First-principles data

According to phonons at Γ and the response to a field (r²SCAN+rVV10), C3 Lu4 [I-43d, No. 220] (temperature: 600, bands: hse06, carriers: electrons, doping: 19) has a static permittivity, as AMSET was given it of 60.6 and a polar phonon's effective energy of 41 meV.
According to r²SCAN+rVV10, Cl8 H2 Hf1 K1 [P-1, No. 2] has an electron effective mass of 17.00 electron masses.
At the r²SCAN+rVV10 level, ordered Mg0.5Hg0.5Te [P3m1, No. 156] (remark: elastically unstable) shows an elastic constant (C11) of 22.4 GPa, an elastic constant (C12) of 56.9 GPa, an elastic constant (C13) of 24.4 GPa, an elastic constant (C33) of 81.0 GPa, an elastic constant (C44) of -14.8 GPa and an elastic constant (C14) of -29.4 GPa.
At the rev-vdW-DF2 level, Si1 Te2 [Ibam, No. 72] shows a formation energy of 0.0 eV per atom.
At the PET-MAD-S 1.6 (machine-learned potential) level, Ga3 O7 V1 [R3m, No. 160] shows an elastic constant C44 of 62.34 GPa, a Poisson's ratio (Hill average) of 0.330, a longitudinal speed of sound in a polycrystal of 6.853 km/s, a transverse speed of sound in a polycrystal of 3.450 km/s and an elastic Debye temperature of 504.9 K.
At the r²SCAN+U shifted to the HSE06 gap level, Co1 F6 Li1 Sr1 [P2_1/c, No. 14] shows a refractive index at long wavelengths of 1.50, an electronic permittivity of 2.26, a refractive index at 589 nm of 1.52, a birefringence at long wavelengths of 0.025, a birefringence at 589 nm of 0.027 and a Abbe number of 40.
According to DFT (r2SCAN), O7 Se2 Tb2 [P4_2/ncm, No. 138] has a mean Bader basin volume (Tb) of 13.4 Å³, a mean Bader basin volume (Se) of 14.7 Å³ and a mean Bader basin volume (O) of 12.9 Å³.
At the HSEsol level, Mg6Zn7SnTe7Se7 [R3] shows a formation energy of -0.9 eV per atom.
At the hybrid DFT (HSE06) level, Cr1 In1 Se2 [R-3m, No. 166] shows a computed band gap of 0.0 eV.
At the DFT (r2SCAN) level, Ta3PtN [Cmcm] shows a reflectance (450 nm) of 54 %, a reflectance (550 nm) of 57 %, a reflectance (633 nm) of 55 % and a reflectance (650 nm) of 55 %.
According to r²SCAN+rVV10, As2 Ba2 Ca2 O1 [I4/mmm, No. 139] has a volume of 27 Å³ per atom.
At the r²SCAN+D3(BJ)-ATM level, BaHfAs2O8 [C2/m] shows a lowest optical phonon at the zone centre (negative if imaginary) of 28.98 cm⁻¹, a mean electronic relative permittivity of 3.063 and a long-wavelength refractive index (mean over directions) of 1.750.
At the r²SCAN+rVV10 level, As1 O2 [P-1, No. 2] shows a layer thickness between outermost nuclei of 3.67 Å, a layer spacing in the crystal of 5.23 Å and a shortest contact between layers of 2.87 Å.
According to DFT (r2SCAN), Bi1 O4 V1 [C2, No. 5] has a shear modulus of 43 GPa and a Young's modulus of 110 GPa.
At the HSE06 with spin–orbit coupling level, positive charge carriers (holes) in Ag1 Al2 Au1 O4 [P-6m2, No. 187] shows a Seebeck coefficient at 900 K (doping 1e+18 per cm³) of 742 μV/K, a Seebeck coefficient at 900 K (doping 1e+19 per cm³) of 547 μV/K, a Seebeck coefficient at 900 K (doping 1e+20 per cm³) of 349 μV/K and a Seebeck coefficient at 900 K (doping 1e+21 per cm³) of 161 μV/K.
According to r²SCAN with spin–orbit coupling, electron transport in F1 Ir1 S1 [P3m1, No. 156] (remark: The undoped crystal's own electrons and holes change the coefficient by 10 μV/K or more up to 10¹⁸ per cm³ at 900 K, and the second set's often at heavier doping and lower temperature too. Those values hang on the gap, and on giving electrons and holes the same relaxation time. r2SCAN usually makes a gap too narrow. HSE06 gives these bands a gap of 1.90 eV) has a highest power factor over relaxation time (300 K) of 29 ×10¹⁰ W/(m K² s), a highest power factor over relaxation time (600 K) of 55 ×10¹⁰ W/(m K² s) and a highest power factor over relaxation time (900 K) of 69 ×10¹⁰ W/(m K² s).
At the DFT (r2SCAN) level, Co3 Mn1 [P4/mmm, No. 123] shows a density of states within about 0.2 eV of the Fermi level of 0.823 states/eV per atom, a spin polarisation near the Fermi level of -49.54 % and a largest spin moment on one atom of 3.382 μB. Experiment gives Co0.75Mn0.25 (alloy, Fm-3m) an ordered moment of 0.6 μB (for Co, average moment).
At the DFT (r2SCAN) level, Fe14 Ga1 Mo1 [Cmmm, No. 65] shows a computed band gap of 0.0 eV.
According to hybrid DFT (HSE06), Fe2 N1 S3 [Pm, No. 6] has a magnetic moment of 0.2 μB per atom.
According to DFT (r2SCAN), O2 Pr2 Se1 [P-3m1, No. 164] (at a temperature of 600 K) has a cubic forces at classical thermal displacements percent of harmonic of 21, a four phonon percent of heat carrying phonons scattering of 10 and a tunnelling percent of conductivity of 3.
At the DFT (r2SCAN) level, Ag1 Cu1 O4 Sc2 [P-6m2, No. 187] (at a temperature of 300 K) shows a frequency below which heat is carried in 100 nm grains (50%) of 136 cm-1 and a frequency below which heat is carried in 100 nm grains (90%) of 314 cm-1.
According to DFT (r2SCAN), Cr4 In1 Ni1 Se8 [F-43m, No. 216] (remark: may be too low, without LO-TO splitting) has a highest phonon frequency of 291 cm-1.
According to DFT (PBEsol), Rh1 Sn1 [P6/mmm, No. 191] has a density of 9.63 g/cm³, an energy above competing phases of 20 meV/atom and a states at Fermi level of 0.29 per eV per atom.
At the r²SCAN+rVV10 with HSE06 band edges level, thorium dioxide (110) [Fm-3m]/tungsten disulfide (0001) [P6_3/mmc] shows a valence offset (film less substrate) of -0.609 eV and a conduction offset (film less substrate) of 3.92 eV.
According to r²SCAN+U, KCe2Cl6 [C2/c] has an electrons per atom (filled shells, Cl 3p) of 5.5 and a band centre from the valence band top (filled shells, Cl 3p) of -5.60 eV.
At the DFT (PBEsol) level, KFeAs [P4/nmm] shows a volume of 25 Å³ per atom.
At the r²SCAN+U level, a (103)-oriented O3 Ti2 surface [Immm, No. 71] (on: cation) shows an adsorption energy of CO on a metal or metalloid ion of -0.93 eV.
According to DFT (r2SCAN), orthorhombic LaScO3 [Pnma, No. 62] has a hole mass (along a) of 1.7 m_e, a hole mass (along b) of 2.6 m_e and a hole mass (along c) of 3.7 m_e.
At the GFN1-xTB (tight binding) level, Ge2 Si3 Sn1 [I-4m2, No. 119] (uniaxially strained by +2.4% along [001]) shows a volume of 24 Å³ per atom.
At the DFT (r2SCAN) level, As2 Hf1 Si2 Ta1 [P4mm, No. 99] shows a plasma frequency of 3.79 eV, a rms Fermi velocity of 6.27 ×10⁵ m/s, a resistivity times mean free path of 23.1 ×10⁻¹⁶ Ω m², a lowest plasma frequency of 2.05 eV, a highest plasma frequency of 4.41 eV and a resistivity times mean free path along best axis of 17.4 ×10⁻¹⁶ Ω m².
According to HSE06 with spin–orbit coupling, positive charge carriers (holes) in O8 S1 Sb2 Te1 [P-1, No. 2] has a Seebeck coefficient at 600 K (doping 1e+18 per cm³) of 685 μV/K, a Seebeck coefficient at 600 K (doping 1e+19 per cm³) of 487 μV/K, a Seebeck coefficient at 600 K (doping 1e+20 per cm³) of 294 μV/K and a Seebeck coefficient at 600 K (doping 1e+21 per cm³) of 125 μV/K.
According to DFT (r2SCAN), Ir5 Ti4 W1 [P4/mmm, No. 123] has a formation energy of -0.8 eV per atom.